Calculated properties

DFT-r2SCAN run on Sn2Fe2Sr (Pmmn) finished: ΔE_hull = 254 meV atom⁻¹, cohesive energy of the solid = 3.64 eV per atom, Fermi-level density of states = 0.57 per eV per atom, band-structure Sommerfeld coefficient γ_band = 6.75 mJ/(mol K²), crystal density = 6.29 g/cm³, spin-orbit-corrected formation energy per atom = -0.109 eV per atom
r2SCAN+rVV10, harmonic, at constant volume run on Sb4As3 (R-3m) finished: molar heat capacity at constant volume at 298 K (harmonic, r²SCAN) = 168.7 J/(mol K)
DFT-r2SCAN run on HfTi4Ir5 (P4/mmm) finished: ΔE_hull = 43 meV atom⁻¹, cohesive energy of the solid = 7.01 eV per atom, Fermi-level density of states = 0.74 per eV per atom, band-structure Sommerfeld coefficient γ_band = 17.5 mJ/(mol K²), crystal density = 14.43 g/cm³, spin-orbit-corrected formation energy per atom = -0.933 eV per atom
PBEsol+DMFT run on InAu2Pd (I-4m2) finished: Sommerfeld parameter γ = 3.428 mJ/(mol K²)
DFT-r2SCAN run on NiAl3 with 2 of 8 Ni atoms replaced by Fe and 10 of 24 Al atoms by In (remark: it fails the test of stability) finished: relative volume of formation = -7.42 %, formation energy (E_form) = -0.174 eV/atom, E(compound) − E(competing phases) = 0.17 eV/atom
DFT-r2SCAN run on NiHf3 (Pm-3n) finished: ΔE_hull = 249 meV atom⁻¹, cohesive energy of the solid = 5.94 eV per atom, Fermi-level density of states = 1.25 per eV per atom, band-structure Sommerfeld coefficient γ_band = 11.80 mJ/(mol K²), crystal density = 13.14 g/cm³, spin-orbit-corrected formation energy per atom = -0.002 eV per atom
DFT-r2SCAN run on RuCuO3 (Im-3) finished: ΔE_hull = 94 meV atom⁻¹, cohesive energy of the solid = 4.67 eV per atom, Fermi-level density of states = 0.25 per eV per atom, band-structure Sommerfeld coefficient γ_band = 2.95 mJ/(mol K²), crystal density = 7.05 g/cm³
DFT-r2SCAN run on In3Rh2Ba (Cmcm) finished: ΔE_hull = 2 meV atom⁻¹, cohesive energy of the solid = 3.92 eV per atom, Fermi-level density of states = 0.45 per eV per atom, band-structure Sommerfeld coefficient γ_band = 6.42 mJ/(mol K²), crystal density = 8.06 g/cm³
DFT-r2SCAN run on PdMgLa (Pnma) finished: ΔE_hull = 12 meV atom⁻¹, cohesive energy of the solid = 3.89 eV per atom, Fermi-level density of states = 0.70 per eV per atom, band-structure Sommerfeld coefficient γ_band = 4.98 mJ/(mol K²), crystal density = 6.24 g/cm³
DFT-r2SCAN run on albite (AlNaSi3O8) finished: constant-volume heat capacity at 50 K = 32 J/(mol K), constant-volume heat capacity at 100 K = 82 J/(mol K), constant-volume heat capacity at 200 K = 155 J/(mol K), constant-volume heat capacity at 298 K = 204 J/(mol K), constant-volume heat capacity at 600 K = 277 J/(mol K), constant-volume heat capacity at 1000 K = 304 J/(mol K) [experiment: heat capacity 49.2 cal/(mol K) (low albite, 300 K, calorimetry)]
DFT-r2SCAN run on Ni2CoW (Cmcm) finished: ΔE_hull = 73 meV atom⁻¹, cohesive energy of the solid = 5.47 eV per atom, Fermi-level density of states = 0.46 per eV per atom, band-structure Sommerfeld coefficient γ_band = 4.32 mJ/(mol K²), crystal density = 12.94 g/cm³, spin-orbit-corrected formation energy per atom = 0.033 eV per atom
PBEsol+DMFT run on Co2RhHf3 (Cmmm) finished: Sommerfeld parameter γ = 22.146 mJ/(mol K²)
DFT-r2SCAN run on Pt6Ca2As (C2/m) finished: ΔE_hull = 48 meV atom⁻¹, cohesive energy of the solid = 5.34 eV per atom, Fermi-level density of states = 0.47 per eV per atom, band-structure Sommerfeld coefficient γ_band = 9.90 mJ/(mol K²), crystal density = 13.55 g/cm³, spin-orbit-corrected formation energy per atom = -0.731 eV per atom
DFT-r2SCAN run on Hf5Sb3 (Pnma) finished: ΔE_hull = 20 meV atom⁻¹, cohesive energy of the solid = 5.47 eV per atom, Fermi-level density of states = 0.63 per eV per atom, band-structure Sommerfeld coefficient γ_band = 11.84 mJ/(mol K²), crystal density = 11.92 g/cm³, spin-orbit-corrected formation energy per atom = -0.542 eV per atom
PBEsol+DMFT run on Co3N (P-6m2) finished: Sommerfeld parameter γ = 62.64 mJ/(mol K²)
DFT-r2SCAN run on CaNiSn3 (I4mm) finished: ΔE_hull = 55 meV atom⁻¹, cohesive energy of the solid = 3.66 eV per atom, Fermi-level density of states = 0.32 per eV per atom, band-structure Sommerfeld coefficient γ_band = 3.75 mJ/(mol K²), crystal density = 6.37 g/cm³, spin-orbit-corrected formation energy per atom = -0.360 eV per atom
DFT-r2SCAN run on TaRu2Ba3O9 (P63/mmc) finished: ΔE_hull = 0.0 meV atom⁻¹, cohesive energy of the solid = 6.01 eV per atom, Fermi-level density of states = 0.24 per eV per atom, band-structure Sommerfeld coefficient γ_band = 8.4 mJ/(mol K²), crystal density = 7.68 g/cm³, spin-orbit-corrected formation energy per atom = -2.533 eV per atom
DFT-r2SCAN run on Pt3BaGeSb (Cmcm) finished: ΔE_hull = 91 meV atom⁻¹, cohesive energy of the solid = 4.95 eV per atom, Fermi-level density of states = 0.37 per eV per atom, band-structure Sommerfeld coefficient γ_band = 5.22 mJ/(mol K²), crystal density = 10.13 g/cm³, spin-orbit-corrected formation energy per atom = -0.648 eV per atom
r2SCAN+rVV10 run on Nb3BaTe3 (P21/m) finished: ΔE_hull = 0.0 meV atom⁻¹, cohesive energy of the solid = 5.21 eV per atom, Fermi-level density of states = 0.35 per eV per atom, band-structure Sommerfeld coefficient γ_band = 5.88 mJ/(mol K²), crystal density = 6.87 g/cm³, spin-orbit-corrected formation energy per atom = -0.911 eV per atom
DFT-r2SCAN run on Au2CoY8 (C2/m) finished: ΔE_hull = 41 meV atom⁻¹, cohesive energy of the solid = 4.42 eV per atom, Fermi-level density of states = 0.68 per eV per atom, band-structure Sommerfeld coefficient γ_band = 17.5 mJ/(mol K²), crystal density = 6.58 g/cm³, spin-orbit-corrected formation energy per atom = -0.386 eV per atom
DFT-r2SCAN run on NiTa2As (P21/m) finished: ΔE_hull = 29 meV atom⁻¹, cohesive energy of the solid = 6.32 eV per atom, Fermi-level density of states = 0.47 per eV per atom, band-structure Sommerfeld coefficient γ_band = 4.40 mJ/(mol K²), crystal density = 13.57 g/cm³, spin-orbit-corrected formation energy per atom = -0.459 eV per atom
DFT-r2SCAN run on Ba3CaMg (Cmcm) finished: ΔE_hull = 75 meV atom⁻¹, cohesive energy of the solid = 1.95 eV per atom, Fermi-level density of states = 0.83 per eV per atom, band-structure Sommerfeld coefficient γ_band = 9.80 mJ/(mol K²), crystal density = 3.05 g/cm³
PBEsol+DMFT run on Nb2TiCN2 (P3m1) finished: Sommerfeld parameter γ = 14.658 mJ/(mol K²)
PBEsol + SOC run on CaSb2 (P21/m) finished: superconducting gap parameter Δ = 0.053 meV, London penetration depth λ_L = 54 nm, coherence length ξ = 2400 nm, electronic heat capacity coefficient renormalised by electron-phonon coupling = 2.6 mJ/(K² mol of formula units), N(E_F) for both spins = 0.25 per eV per atom, plasma frequency ω_p = 4.4 eV [experiment: Sommerfeld coefficient 1.779 mJ/(mol K²) (from 0.55 to 4 K, by heat capacity, on a single crystal)]